crystal, symmetry, case, functional, remark, result, experiment
C15H18O7, P21, -, r2SCAN+rVV10, -, energy above the ground-state hull 223 meV per atom; cohesive energy E_c 4.81 eV/atom; calculated density 1.45 g/cm^3, -
tetragonal YSi₂ (001)/CaHI (001) junction, -, -, r2SCAN+rVV10, this method failed a lab check: work of separation, interface separation energy 0.36 J/m², -
In₄CuPtSr₂, #38, -, r2SCAN, -, average Bader charge of Sr 1.36 e; average Bader charge of Pt -1.47 e; average Bader charge of Cu -0.67 e; average Bader charge of In -0.14 e, -
IrFeBa₂O₆, #164, -, r2SCAN+U, "metallic, and in good metals electrons carry most of the heat", Pugh's ratio B/G 2.03; longitudinal sound velocity v_L 5.57 km/s; transverse acoustic velocity 3.04 km/s; average sound velocity 3.39 km/s; Debye temperature 424 K; minimum lattice contribution to the thermal conductivity 1.1 W m-1 K-1, -
TlBa6Te2I3, C2/m, -, r2SCAN+rVV10, -, plasma energy ħω_p 0.77 eV; rms band velocity at the Fermi level 1.80 ×10⁵ m/s; product of electrical resistivity ρ and carrier mean free path λ 183 ×10⁻¹⁶ Ω m²; lowest free-carrier plasma energy 0.70 eV; max. plasma freq. 0.81 eV; electrical resistivity times electron mean free path (ρ·λ) for transport along the best axis 159 ×10⁻¹⁶ Ω m², -
GdVO3, Pnma, -, r2SCAN+U, -, logarithmic volume derivative of the magnetic moment 0.07; bulk modulus under hydrostatic loading 194 GPa, -
C₁₆H₁₀, #14, -, r2SCAN+rVV10, -, stiffness coefficient c46 0.9 GPa, -
Ca2RhH5, I4mm, -, r2SCAN, -, bulk modulus K 53 GPa, -
AgCrHfS4, P2/m, -, r2SCAN, -, "electron DOS effective mass 1.6 m_e; conduction band effective density of states N_c at 300 K 5e+19 cm^-3; separation between the lowest conduction band and the next one of the same spin 0.00 eV; hole effective mass 0.74 m_e; m*_DOS,h 0.94 m_e; N_V (300 K) 2.3e+19 cm^-3", -
ZnCdGeSe₄, #82, -, LDA, -, electron band mass 0.09 m_e, -
LaI3, Cmcm, -, r2SCAN+D3(BJ), -, calculated E_g 2.2 eV, band gap 3.3 eV
cubic PbTiO₃ (110)/SrTa₂O₆ (100) junction, -, -, r2SCAN+rVV10, -, interface separation energy 2.36 J/m²; shortest distance across the interface 2.11 Å; interface dipole (ID) -1.12 eV, -
Pt₃Pd₃Rh, #148, -, r2SCAN, -, electronic DOS at the Fermi energy 1.17 per eV per atom, -
VSc₂Te₅, #7, -, r2SCAN+rVV10, -, maximum atomic magnetic moment μ_max 2.43 Bohr magnetons; saturation magnetic polarisation J_s 0.00 T; min(E_non-FM) − E_FM -21 meV per magnetic atom, -
ordered PbGeS₀.₅Te₁.₅, #160, +1.2% equibiaxial strain in (0001), HSE06, -, lowest optical phonon frequency at Γ (imaginary shown as negative) 21.17 cm⁻¹, -
PtIrMg₄Si₂, #187, -, PET-OMat-S (machine-learned potential), -, formation energy per atom -0.6 eV/atom, -
Rh₂MgSi, #123, -, r2SCAN, -, mean Mg Bader volume 5.3 Å3; mean Rh Bader volume 19.9 Å3; mean Si Bader volume 9.5 Å3, -
Tl₂S₃, #9, -, GW (G₀W₀@r2SCAN), -, calculated E_g 2.0 eV, -
BaMgC₂O₆, #148, point defect v_Mg, r2SCAN with HSE06 band edges, -, (−1/−2) level relative to the valence band maximum 1.95 eV; (−1/−2) level's depth below the conduction band minimum 4.30 eV, -
Ti₂Cu₃–AlN (101̄0) interface, -, -, r2SCAN, -, interfacial energy per unit area (γ_int) 1.79 J/m², -
Ba2NiSi3, P-62m, -, r2SCAN, -, ρ × λ (worst axis) 78.5 ×10⁻¹⁶ Ω m², -
In4AsP3, P-43m, -, r2SCAN+rVV10, -, mean linear expansion coefficient α at 100 K 1.3 10⁻⁶/K; mean linear expansion coefficient α at 200 K 3.8 10⁻⁶/K; mean linear expansion coefficient α at 300 K 4.6 10⁻⁶/K; mean linear expansion coefficient α at 400 K 5.0 10⁻⁶/K; mean linear expansion coefficient α at 500 K 5.2 10⁻⁶/K; mean linear expansion coefficient α at 700 K 5.3 10⁻⁶/K, -
amorphous Si2N2O, -, "F on O's site, mean over sites, Fermi level at the valence band's top, against F2 molecules and O2 molecules", HSE06, this method failed its lab check in oxides; a learned potential made the glass, E_f (q = +1) -0.86 eV; E_f (q = 0) 2.18 eV, -
Al₂Mg₄Y, #65, -, r2SCAN, -, mean Y Bader volume 19.2 Å3; mean Mg Bader volume 12.7 Å3; mean Al Bader volume 41.1 Å3, -